First-principles data

Formula	Symmetry	System	Functional	Remark	Result	lab value
YFe2Ge2 (105)	I4/mmm, no. 139	-	r2SCAN	-	vacuum work function 3.63 eV	-
RuI3	P63/mcm	-	rev-vdW-DF2	-	density of electronic states g(E) within roughly 0.2 eV on either side of the Fermi level 0.961 states/eV per atom	-
LiCuO	I4/mmm	interstitial H, in the growth that favours it most	r2SCAN with HSE06 band edges	-	E_form at the VBM (q = +1) 1.19 eV; E_form at the VBM (q = 0) 1.81 eV; E_form at the VBM (q = -1) 3.42 eV	-
cesium gadolinium sulfate	P-3, no. 147	-	r2SCAN	-	mean Gd spin moment together with the spin it induces in its surroundings 7 Bohr magnetons	-
titanium triselenide	P21/m, no. 11	-	r2SCAN's bands fitted to HSE06's (with spin-orbit coupling)	-	HSE06+SOC band gap of the bands used (negative for band overlap) 0.46 eV	-
ZrNbV2N4	Pmm2, no. 25	-	TM	doubtful: it includes the strain energy of another functional's geometry	formation energy -1.30 eV atom⁻¹	-
Zr33PdAu11C30	P3, no. 143	-	r2SCAN	-	crystal density 8.79 g cm⁻³; energy above the lowest-energy combination of other phases 47 meV/atom; crystal binding energy relative to isolated atoms 6.96 eV atom⁻¹; N(EF) 0.35 per eV per atom	-
gallium(II) sulfide	R-3m, no. 166	uniaxial ε_[11-20] = -3%, ε⊥ = 0	HSE06+D3(BJ)	-	computed Eg (direct) 2.975 eV	GaS (3-layer polytype, R-3m): band gap 2.55 eV (film, room-temperature photoluminescence)
SiCl4	I-43m	-	HSE06+D3	-	computed band gap 7.23 eV	-
MgZrGa2	P4/mmm, no. 123	-	r2SCAN	-	crystal density 5.94 g cm⁻³; energy above the lowest-energy combination of other phases 5 meV/atom; crystal binding energy relative to isolated atoms 3.75 eV atom⁻¹; N(EF) 0.27 per eV per atom	-
ordered Ga0.75Al0.25P0.5As0.5	P3m1, no. 156	uniaxial ε_[1-100] = +2.4%, ε⊥ = 0	r2SCAN	doubtful	mean high-frequency relative permittivity 9.650; polarization-averaged long-wavelength refractive index 3.106	-
CaZnGe2	P21/m, no. 11	-	r2SCAN	-	number of 3d electrons per zinc atom in filled states 9.9; occupied Zn 3d band centre relative to EF -7.95 eV; number of 4s electrons per germanium atom in filled states 1.6; occupied Ge 4s band centre relative to EF -8.71 eV; number of 4p electrons per germanium atom in filled states 3.5; occupied Ge 4p band centre relative to EF -3.17 eV	-
PdCu	R-3m, no. 166	-	r2SCAN	-	density of electronic states g(E) within roughly 0.4 eV on either side of the Fermi level 0.517 states/eV per atom; modulus of rigidity (Hill average) 64.38 GPa; E_VRH 171.8 GPa; maximum phonon frequency at Γ (simulation cell) 246.4 cm⁻¹; ΔE relative to the CsCl-type structure 38.81 meV/atom; VRH Poisson's ratio 0.334	-
HfTi2N4	Cmcm	-	r2SCAN+rVV10	-	shear modulus G 173 GPa; E-modulus 429 GPa	-
Rb2CuAuS2	C2/m, no. 12	-	r2SCAN+rVV10	-	energy above the ground-state hull 15 meV/atom; crystal binding energy relative to isolated atoms 3.47 eV atom⁻¹; crystal density 4.48 g cm⁻³; DFT+SOC formation energy -0.837 eV atom⁻¹	-
ordered Hf0.5Zr0.5Al3	I4mm, no. 107	-	r2SCAN	-	plasma energy 4.56 eV; vF,rms 7.34 ×10⁵ m/s; ρλ 18.4 ×10⁻¹⁶ Ω m²; lowest plasma frequency ωp 3.58 eV; Drude plasma energy (maximum over directions) 4.98 eV; resistivity–mean free path product along the best axis 15.4 ×10⁻¹⁶ Ω m²	-
PtSn2Bi2Se2	C2/m	-	r2SCAN+rVV10	-	Fermi-level DOS including spin-orbit effects 0.56 per eV per atom	-
ordered MnCoGe0.25Si0.75	Pm, no. 6	-	r2SCAN	-	plasma energy 2.93 eV; vF,rms 4.86 ×10⁵ m/s; ρλ 32.7 ×10⁻¹⁶ Ω m²; lowest plasma frequency ωp 2.72 eV; Drude plasma energy (maximum over directions) 3.03 eV; resistivity–mean free path product along the best axis 29.2 ×10⁻¹⁶ Ω m²	-
AgWSbO6	P-31c, no. 163	temperature: 600 K	r2SCAN	-	κ_lat (a axis) 1.6 W m-1 K-1; κ_lat (b axis) 1.6 W m-1 K-1; κ_lat (c axis) 0.57 W m-1 K-1	-
tin sesquisulfide	-	Sb incorporated on the S sublattice (2-fold site) in a sheet, on 1 of 18 sublattice sites	PBEsol	-	substitution energy 1.41 eV	-
amorphous Si60La21Y19 oxide	-	-	HSE06	a learned potential made the glass	computed bandgap with tail states 5.755 eV	-
TiMoSi (001)	Pnma, no. 62	4.0 Å thick film	HSE06	doubtful: it includes the strain energy of another functional's geometry	γ_surf 2.76 J/m²	-
Fe2Pt	Fd-3m	-	r2SCAN	-	formation energy -0.16 eV atom⁻¹	-
BaLaTe2	R-3m, no. 166	(0001) biaxial strain, ε∥ = +2%, ε⊥ = 0	HSE06	-	softest optical mode frequency at q = 0 (negative if unstable) 77.18 cm⁻¹	-